We ran GGA-PBE on Ag3NiTeF3 in P6322 and found that its atomic volume is 18.6 A^3/atom. When Zr5CN4 in C2/m (+1.6% biaxial strain in the (100) plane) is calculated with DFT-LDA, the electronic density of states near the Fermi level (within about 0.2 eV) is 0.303 states/eV per atom. When cubic ZnS is calculated with PW91, the calculated energy gap is 2.19 eV. Experiment gives it a band gap of 3.8 eV (cubic, single crystal). When PtGeI$_{6}$ in R$\bar{3}$ is calculated with rev-vdW-DF2, the energy relative to competing phases is 33 meV per atom. We ran PET-OMAD-S (machine-learned potential) on YZn in R$\bar{3}$m and found that its G$_{VRH}$ is 30.31 GPa, its isotropic Young's modulus in the Voigt–Reuss–Hill (VRH) scheme is 77.69 GPa, its stiffness matrix element C11 is 83.12 GPa, its stiffness matrix element C12 is 47.38 GPa, its stiffness matrix element C44 is 43.18 GPa and its highest Γ-point phonon frequency of the simulation cell is 148.7 cm^-1. When CaLaAl$_{2}$ in Ama2 is calculated with r²SCAN, the atomic volume is 26.2 A^3/atom. When YTeCl in Pmmn is calculated with r2SCAN+D4, the crystal density is 4.18 g/cm^3. We ran HSE on Na$_{2}$ZnH$_{4}$ in I$\bar{4}$2d and found that its calculated energy gap is 4.49 eV. When AgBiSeBr2 in Cmcm is calculated with r2SCAN+D4, the calculated energy gap is 0.79 eV. We ran r2SCAN+D4 on AlPNCl$_{5}$ in P$\bar{1}$ and found that its crystal density is 1.96 g/cm^3 and its energy relative to competing phases is 47 meV per atom. In the lab, AlPNCl5 (phase not stated) shows a density of 1.91 g/cm³ (single crystal, triclinic, X-ray density). When SiO$_{2}$ with the CAN topology and 2 –CF$_{2}$– linkages is calculated with the DFT code (rVV10), the ε(0) is 3.49, the −ΔE$_{ads}$(H$_{2}$O) is 32.5 kJ mol⁻¹ and the ρ$_{calc}$ is 1.94 g/cm^3. We ran r²SCAN on NaFe2O4 in P2/m and found that its crystal density is 4.10 g/cm^3, its energy relative to competing phases is 50 meV per atom and its crystal binding energy relative to isolated atoms is 4.71 eV/atom. We ran GGA-PBEsol on zinc-blende BeTe (under biaxial strain of +3.6% in the (110) plane) and found that its atomic volume is 23.3 A^3/atom. When MgAl$_{7}$ in P$\bar{6}$m2 is calculated with GGA-PBEsol (remark: doubtful), the alloy formation energy referenced to the P63/mmc phases of magnesium and aluminum is 5.748 meV per atom. We ran r²SCAN on NbFe$_{2}$ in Fd$\bar{3}$m and found that its formation energy per atom is -0.02 eV/atom. Experiment gives NbFe2 (C14 Laves (MgZn2 type), P63/mmc) a formation enthalpy of -40.8 kJ/mol, or -0.141 eV/atom (drop solution calorimetry). When CaTe in Pm-3m is calculated with r2SCAN+rVV10, the crystal density is 4.70 g/cm^3, the energy relative to competing phases is 348 meV per atom and the crystal binding energy relative to isolated atoms is 3.94 eV/atom. Experiment gives CaTe (B1, Fm-3m) a density of 4.33 g/cm³. Experiment gives CaTe (Fm-3m) a cohesive energy of 662 kJ/mol (heats of formation).